Computed values

r2SCAN+rVV10 run on YZnSi (P6_3/mmc, No. 194) finished: spectral width of the hyperbolic region = 0.00 eV, CIELAB chroma C*ab = 6, L* value = 75, red–green coordinate a* = -3, b* component in CIE L*a*b* color space = 5, minimum plasma energy over polarizations = 3.93 eV
GGA-PBEsol run on HgCdSeTe (Pmm2, No. 25) (remark: doubtful) finished: coefficient of linear expansion at 300 K averaged over the three principal axes = 4.036 ppm/°C
GGA-PBEsol run on InBr (Cmcm) finished: bulk modulus K = 22 GPa
GGA-PBE run on CsFe2O3Cl (R3m, No. 160) finished: largest atomic magnetic moment = 3.54 μB, volume magnetization μ0M = 0.61 T
GGA-PBEsol run on alpha-Zr, at 4.5 GPa finished: volumetric change = -4.242 %
r²SCAN run on URh2Ge2 (P4/nmm) finished: atomic volume = 17.8 A^3/atom
r²SCAN run on VRuOsGa (F-43m, No. 216) finished: atomic volume = 13.5 A^3/atom
PBEsol+DMFT at 600 K, paramagnetic run on Sr2CrRuO6 (R-3, No. 148), double counting: following, kelvin: 600 finished: calculated paramagnetic-phase band gap from dynamical mean-field theory = 1.3 eV, largest long-time local moment (z component, paramagnetic DMFT) = 2.8 μB, highest DMFT-calculated instantaneous local moment along the quantization axis = 3.01 μB
HSE run on aragonite CaCO3 finished: ΔHf = -2.33 eV atom⁻¹; vs experimental value: formation enthalpy -289.54 kcal/mol (aragonite, 298 K)
GGA-PBE run on LiMgSn (P-62m) finished: atomic volume = 22.2 A^3/atom
SevenNet-0 (machine-learned potential) run on γ-TiCu (P4/nmm), -3.6% biaxial strain in the (110) plane finished: strain energy = 32.88 meV/atom, mean in-plane stress σ∥ (positive = tensile) = -10.97 GPa
r2SCAN+rVV10 run on Zn2AlSbTe2 (Imm2, No. 44) finished: magnetic moment per atom = 0.00 Bohr magnetons per atom
GGA-PBE run on CaCd2As2 (P-3m1, No. 164) finished: average electron effective mass = 0.04 m_e
r²SCAN run on Pt4CuGaGe (P4/mmm, No. 123) finished: atomic volume = 15.1 A^3/atom
SCAN run on Li3Au (Fm-3m), +1.5% uniaxial strain along [001] finished: density of electronic states g(E) within roughly 0.2 eV on either side of the Fermi level = 0.292 states/eV per atom, ⟨vF⟩ = 7.846 10⁵ m/s, strain energy = 0.118 meV/atom, uniaxial stress (tension positive) = 0.095 GPa
HSE run on LiAlSe2 (I-42d) finished: calculated band-gap energy = 4.00 eV; vs experimental value: LiAlSe2 (Pna21): band gap 3.6 eV (powder, optical band gap)
GGA-PBEsol run on HfTiSi (F-43m, No. 216) finished: ΔHf = 0.46 eV atom⁻¹
PBE+D2 run on 2H-CuAlO2 (P6_3/mmc, No. 194) finished: atomic volume = 10.1 A^3/atom; vs experimental value: volume 9.99 Å³/atom (diffraction)
r2SCAN+rVV10 run on RbSn2Cl5 (I4/mcm) (remark: without LO-TO splitting) finished: maximum zone-center phonon frequency (no LO-TO splitting) = 256 cm-1
HSE run on TlCu3O2 (P-3m1, No. 164) finished: calculated direct gap Eg^dir = 1.77 eV
r²SCAN run on CsAl(SO4)2 (P-3m1, No. 164) finished: theoretical density = 3.15 g cm⁻³, signed distance to the hull of all other phases (positive above) = 30 meV/atom, cohesive energy (E_coh) = 4.78 eV atom⁻¹
r2SCAN+rVV10 run on Cs4ZrTe3Se (R3c, No. 161) finished: calculated band-gap energy = 2.72 eV
r2SCAN+rVV10 run on GaSi2Se (P-3m1, No. 164) finished: theoretical density = 3.80 g cm⁻³, signed distance to the hull of all other phases (positive above) = 4 meV/atom, cohesive energy (E_coh) = 4.18 eV atom⁻¹
GGA-PBE run on CePa3 (Pm-3m, No. 221) finished: ΔHf = 0.03 eV atom⁻¹